Simulation summary

Compound  Space group  System  experiment  Functional  Remark  Result
orthorhombic beryllium silicon nitride  -  -  -  r2SCAN meta-GGA  -  upper bound on the polarization switching barrier 321 meV/atom; upper bound on the theoretical polarization switching field 62.0 MV/cm; E_nonpolar − E_polar 321 meV/atom
ordered FeTe1.5S0.5  Pm, No. 6  -  -  r2SCAN meta-GGA  -  d ln μ/d ln V of the magnetic moment μ 0.56; bulk modulus of elasticity 40.0 GPa
AuF2 (gold difluoride)  Cmce, No. 64  +2% uniaxial deformation along [001], cell otherwise fixed  -  r2SCAN+D3(BJ)  without LO-TO splitting  highest optical phonon frequency at Γ 489 cm-1
VZn2BiO6  P-1, No. 2  bismuth-on-zinc antisite, 2i site at (0.28, 0.91, 0.59)  -  DD-RSH-CAM  further charges may be stable  (2+/3+) level relative to the valence band maximum 1.49 eV; (2+/3+) level's depth below the conduction band minimum 3.69 eV; (+/2+) level relative to the valence band maximum 1.53 eV; (+/2+) level's depth below the conduction band minimum 3.65 eV
La2PtAg  P21/m  -  -  r2SCAN meta-GGA  -  electric field gradient V_zz at Ag 8.81 ×10²¹ V/m²; asymmetry parameter of the electric field gradient at Ag 0.21
Fr2BaNb2O7  C2/m  -  -  HSE06 hybrid DFT  -  computed electronic band gap 3.49 eV
C20H20S2  P-1, No. 2  at a pressure of 0.5 GPa  C20H20S2 (P-1) at ambient pressure: volume = 10.03 Å³/atom (300 K, diffraction)  HSE06+D3  -  average volume per atom 9.2 A^3/atom
Ga2Sr3N4  Pnna, No. 52  valence-band holes  -  HSE06 with spin–orbit coupling  -  Seebeck coefficient at 300 K and a carrier concentration of 1e+18 cm⁻³ 747 μV/K; Seebeck coefficient at 300 K and a carrier concentration of 1e+19 cm⁻³ 549 μV/K; Seebeck coefficient at 300 K and a carrier concentration of 1e+20 cm⁻³ 351 μV/K; Seebeck coefficient at 300 K and a carrier concentration of 1e+21 cm⁻³ 157 μV/K
chalcopyrite cadmium germanium phosphide  -  interstitial hydrogen, in the growth limit that most favours this defect  -  r2SCAN with HSE06 band edges  further charges may be stable  formation energy at the VBM for charge state +1 0.64 eV; formation energy at the VBM for charge state -1 3.29 eV
TiZrAsP  P6_3mc, No. 186  -  -  r2SCAN meta-GGA  -  ρ × λ (worst axis) 43.2 ×10⁻¹⁶ Ω m²
α-quartz silica  P3_221, No. 154  interstitial hydrogen complexed with interstitial hydrogen  -  PBE0  -  E_b ((H_i-H_i)^0 from H_i^- + H_i^+, > 0 is attractive) 3.71 eV
CaRu2Si2  I4/mmm  -  -  r2SCAN meta-GGA  -  ρ × λ (worst axis) 50.4 ×10⁻¹⁶ Ω m²
Y2ScRh3  Cmmm  -  -  r2SCAN meta-GGA  -  L* value 72; CIELAB a* (+ red, − green) 3; CIE b* 18; chroma (C*_ab) 18
Cu2Pd6Ge(0 0 1) slab  C2/m, No. 12  15.4 Å slab  -  GGA-PBEsol  -  E_vac − E_F 4.63 eV
GaTaHfC  P-3m1, No. 164  -  -  HSE06 hybrid DFT  -  lowest zone-center optical phonon frequency (negative if imaginary) 59.55 cm-1
ordered Sr0.5Ca0.5F2  P4/mmm, No. 123  -  -  r2SCAN meta-GGA  -  bulk modulus K 81 GPa
CsSbP2O8  P-3, No. 147  silicon substitutional on antimony  -  HSE06 hybrid DFT  further charges may be stable  (−/0) level relative to the valence band maximum 1.16 eV; (−/0) level's depth below the conduction band minimum 4.08 eV
VSnTlCl6  P312, No. 149  -  -  r2SCAN+U+rVV10  -  m_n* parallel to the (001) plane 3.4 m0; m_e*[001] 5.2 m0
RhAc2Cl  R-3m, No. 166  -  -  r2SCAN+rVV10  -  average volume per atom 31.2 A^3/atom
Al8Rh4Y  I4/mmm, No. 139  -  -  r2SCAN meta-GGA  -  yttrium 4d density of states at the Fermi energy per eV per yttrium atom 0.65; rhodium 4d density of states at the Fermi energy per eV per rhodium atom 0.45; aluminum 3p density of states at the Fermi energy per eV per aluminum atom 0.31
Mo3Bi10O24  C2, No. 5  -  -  r2SCAN meta-GGA  -  powder SHG coefficient 1.31 pm/V; max. d_SHG (all polarizations parallel) 2.35 pm/V; Miller coefficient 0.018 pm/V
AgYSb2(1 1 2) slab  P4/nmm, No. 129  -  -  r2SCAN meta-GGA  -  surface formation energy 0.72 J/m^2
Pd6Fe2V  Fmmm, No. 69  [001] axis strained uniaxially by -2%  -  GGA-PBEsol  doubtful  magnetic moment per atom 0.59 μ_B/atom
InRb3H6  Cmc2_1, No. 36  -  -  r2SCAN meta-GGA  -  computed electronic band gap 3.18 eV